Benchmark for fcc Ir

### Debye temperature
| source | value | notes |
|---|---|---|
| SevenNet-0 (machine-learned potential) | 237.3 K | calculated |
| revPBE | 423 K | calculated |
| OFR2 | 440 K | calculated |
| DFT-r2SCAN | 444.9 K | calculated |
| vdW-DF2 | 356 K | calculated |
| LAK | 429 K | calculated |
| revPBE+D3 | 453 K | calculated |
| DFT (LDA) | 451.8 K | calculated |
| vdW-DF-C09 | 433.6 K | calculated |
| r2SCANh | 461 K | calculated |
| DFT-HSE06 | 464 K | calculated |
| AM05 | 451.3 K | calculated |
| WC | 444.9 K | calculated |
| DFT-PBEsol | 448 K | calculated |
| lab | 420 K | cubic |
| lab | 425 K | A1 |

### Band gap
| source | value | notes |
|---|---|---|
| HSE03 | 0.00 eV | calculated |
| optB88-vdW | 0.00 eV | calculated |
| BLYP | 0.00 eV | calculated |
| vdW-DF-cx | 0.00 eV | calculated |
| rMS-RPBEl | 0.00 eV | calculated |
| PBE+rVV10L | 0.00 eV | calculated |
| r2SCAN+SOC | 0.00 eV | calculated |
| DFT (LDA) | 0.00 eV | calculated |
| rSCAN | 0.00 eV | calculated |
| MS2 | 0.00 eV | calculated |
| SCAN | 0.00 eV | calculated |
| DFT-PBEsol | 0.00 eV | calculated |
| vdW-DF-C09 | 0.00 eV | calculated |
| WC | 0.00 eV | calculated |
| lab | 0 eV | fcc, a metal, no gap |

### Volume
| source | value | notes |
|---|---|---|
| B3LYP | 14.66 Å³/atom | calculated |
| LAK | 14.62 Å³/atom | calculated |
| SevenNet-0 (machine-learned potential) | 14.58 Å³/atom | calculated |
| r2SCAN-L | 14.54 Å³/atom | calculated |
| AM05 | 13.97 Å³/atom | calculated |
| RPBE | 14.67 Å³/atom | calculated |
| PBE+D3 | 14.16 Å³/atom | calculated |
| GFN1-xTB (tight binding) | 15.25 Å³/atom | calculated |
| rVV10 | 14.99 Å³/atom | calculated |
| PET-MAD-S 1.6 (machine-learned potential) | 14.29 Å³/atom | calculated |
| DFT (LDA) | 13.84 Å³/atom | calculated |
| DFT-PBEsol | 14.07 Å³/atom | calculated |
| DFT-r2SCAN | 14.25 Å³/atom | calculated |
| PET-OMat-S (machine-learned potential) | 14.52 Å³/atom | calculated |
| lab | 14.15 Å³/atom | diffraction |

### C44
| source | value | notes |
|---|---|---|
| revPBE+D3 | 297 GPa | calculated |
| vdW-DF | 227.3 GPa | calculated |
| vdW-DF-cx | 279 GPa | calculated |
| optB88-vdW | 244 GPa | calculated |
| RPBE | 246 GPa | calculated |
| PBE+D3 | 281 GPa | calculated |
| DFT-r2SCAN | 276.5 GPa | calculated |
| LAK | 248.6 GPa | calculated |
| DFT-PBE | 257.4 GPa | calculated |
| HSEsol | 324 GPa | calculated |
| DFT-HSE06 | 306 GPa | calculated |
| r2SCAN+D3 | 289 GPa | calculated |
| r2SCANh | 300 GPa | calculated |
| DFT (LDA) | 293.6 GPa | calculated |
| lab | 256 GPa | single crystal, 300 K |
| lab | 270 GPa | 0 K |
| lab | 262 GPa | fcc |

### Density
| source | value | notes |
|---|---|---|
| DFT-PBE | 22 g/cm³ | calculated |
| DFT (LDA) | 22.83 g/cm³ | calculated |
| DFT-r2SCAN | 22.47 g/cm³ | calculated |
| DFT-PBEsol | 22.7 g/cm³ | calculated |
| r2SCAN+rVV10 | 22.67 g/cm³ | calculated |
| lab | 22.5 g/cm³ | cubic |
| lab | 22.65 g/cm³ | native iridium |

### Cohesive energy
| source | value | notes |
|---|---|---|
| DFT-r2SCAN | 7.12 eV/atom | calculated |
| DFT-PBE | 7.34 eV/atom | calculated |
| r2SCAN+rVV10 | 7.6 eV/atom | calculated |
| lab | 665 kJ/mol, or 6.89 eV per atom | atomisation enthalpy |
| lab | 165 kcal/mol, or 7.16 eV per atom | heat of atomization |
| lab | 6.94 eV per atom | fcc |

### Heat capacity at 300 K
| source | value | notes |
|---|---|---|
| DFT (LDA) | 24.79 J/(K mol Ir) | calculated |
| DFT-r2SCAN | 24.9 J/(K mol Ir) | calculated |
| PET-OMAD-S (machine-learned potential) | 24.3 J/(K mol Ir) | calculated |
| DFT-PBEsol | 24.87 J/(K mol Ir) | calculated |
| DFT-PBE | 25.07 J/(K mol Ir) | calculated |
| r2SCAN, quasi-harmonic to first order, at constant pressure, with the electrons' part, if any | 24.9 J/(K mol Ir) | calculated |
| lab | 25.1 J/(mol K) | heat capacity, 273 to 373 K, mean over range |
| lab | 25.2 J/(mol K) | heat capacity, 273 to 373 K, mean over 0-100 C |
| lab | 24.9 J/(mol K) | heat capacity, fcc, 298 K |

### Thermal expansion at 300 K
| source | value | notes |
|---|---|---|
| r2SCAN, quasi-harmonic to first order | 6.41 10⁻⁶/K | calculated |
| DFT-r2SCAN | 6.4 10⁻⁶/K | calculated |
| PET-OMAD-S (machine-learned potential) | 6.919 10⁻⁶/K | calculated |
| DFT (LDA) | 5.871 10⁻⁶/K | calculated |
| DFT-PBEsol | 6.08 10⁻⁶/K | calculated |
| DFT-PBE | 6.765 10⁻⁶/K | calculated |
| lab | 6.4 10⁻⁶/K | fcc |
| lab | 6.8 10⁻⁶/K | 293 K |
| lab | 6.5 10⁻⁶/K | 273 to 373 K |

### Young's modulus
| source | value | notes |
|---|---|---|
| AM05 | 618 GPa | calculated |
| DFT-PBEsol | 604.4 GPa | calculated |
| DFT (LDA) | 622 GPa | calculated |
| r2SCAN0 | 695 GPa | calculated |
| DFT-r2SCAN | 593 GPa | calculated |
| GFN1-xTB (tight binding) | 278.6 GPa | calculated |
| rVV10 | 505 GPa | calculated |
| DFT-HSE06 | 646 GPa | calculated |
| revPBE+D3 | 621 GPa | calculated |
| TPSS | 582.4 GPa | calculated |
| SevenNet-0 (machine-learned potential) | 181.7 GPa | calculated |
| r2SCANh | 636 GPa | calculated |
| DFT-PBE | 548.8 GPa | calculated |
| OFR2 | 588 GPa | calculated |
| lab | 530 GPa | fcc, 298 K, annealed |
| lab | 517 GPa | - |
| lab | 510 GPa | 298 K, annealed |
| lab | 515 GPa | fcc |

### Bulk modulus
| source | value | notes |
|---|---|---|
| rVV10 | 321 GPa | calculated |
| MACE-MPA-0 (machine-learned potential) | 447.1 GPa | calculated |
| r2SCANh | 396 GPa | calculated |
| B3LYP | 341 GPa | calculated |
| DFT (LDA) | 406.1 GPa | calculated |
| rev-vdW-DF2 | 364 GPa | calculated |
| SCAN | 406.4 GPa | calculated |
| RPA, on the r2SCAN structure | 360 GPa | calculated |
| LAK | 323.4 GPa | calculated |
| PET-OMat, Reuss's bound at 300 K, on a structure that the potential relaxed and DFT didn't | 327 GPa | calculated |
| DFT-PBE | 350.6 GPa | calculated |
| vdW-DF | 309.6 GPa | calculated |
| DFT-r2SCAN | 379 GPa | calculated |
| DFT-PBEsol | 389.5 GPa | calculated |
| lab | 357 GPa | - |
| lab | 370 GPa | fcc |
| lab | 355 GPa | - |